Computed values

| Compound | Symmetry | System | Method | Remark | Highest zone-center phonon frequency [cm-1] | measured |
|---|---|---|---|---|---|---|
| CaAg2Ge2 | I4/mmm | +2% uniaxial strain along [110] | WC | without LO-TO splitting | 267 | - |
| VScO$_{4}$ | P2/c | - | r²SCAN | without LO-TO splitting | 864 | VScO4 (I41/a): highest zone-centre phonon 826.1 cm⁻¹ (powder, Raman) |
| Li$_{2}$SrGeS$_{2}$Se$_{2}$ | C2 | - | GGA-PBEsol | without LO-TO splitting | 382 | - |
| AgGa2SbTe2 | I-4m2 | - | GGA-PBEsol | without LO-TO splitting | 217 | - |
| In$_{2}$Zr$_{4}$BN | P$\bar{3}$m1 | - | MACE-MPA-0 (machine-learned potential) | without LO-TO splitting | 424 | - |
| TaAu$_{3}$S$_{3}$Te | R3m | - | PET-MAD-S 1.6 (machine-learned potential) | without LO-TO splitting | 394 | - |
| BiIn$_{3}$Ag$_{2}$ | Fmm2 | - | r²SCAN | without LO-TO splitting | 149 | - |
| orthorhombic VCrO$_{4}$ | - | - | r2SCAN+U | without LO-TO splitting | 943 | highest zone-centre phonon 930 cm⁻¹ (powder, Raman spectroscopy) |
| Sc$_{2}$HfB$_{6}$ | P6/mmm | - | MACE-MPA-0 (machine-learned potential) | without LO-TO splitting | 744 | - |
| NbAs$_{2}$ | C2/m | -3% (100) biaxial strain | r²SCAN | without LO-TO splitting | 305 | unstrained NbAs2 (monoclinic, C2/m): highest zone-centre phonon 300 cm⁻¹ (single crystal, 10 K, polarized Raman scattering) |
| niggliite (SnPt) | - | +1.6% biaxial strain in (11$\bar{2}$0), no Poisson relaxation | WC | without LO-TO splitting | 163 | - |
| rock-salt SnTe | Fm-3m | -2.25% uniaxial strain along [001], other dimensions held | vdW-DF3-opt1 | without LO-TO splitting | 48 | unstrained SnTe (rock salt, Fm-3m): zone-centre TO phonon 3.2 meV, or 25.8 cm⁻¹ (4 K) |
| Co$_{2}$SbAsS$_{2}$ | P2$_{1}$ | - | HSE | without LO-TO splitting | 407 | - |
| AcMgGeBr | R$\bar{3}$m | - | MACE-MPA-0+D3(BJ) (machine-learned potential) | without LO-TO splitting | 258 | - |
| Al$_{2}$GaCo | Cmcm | - | SevenNet-l3i5 (machine-learned potential) | without LO-TO splitting | 351 | - |
| LiS | P$\bar{1}$ | - | r²SCAN | without LO-TO splitting | 461 | - |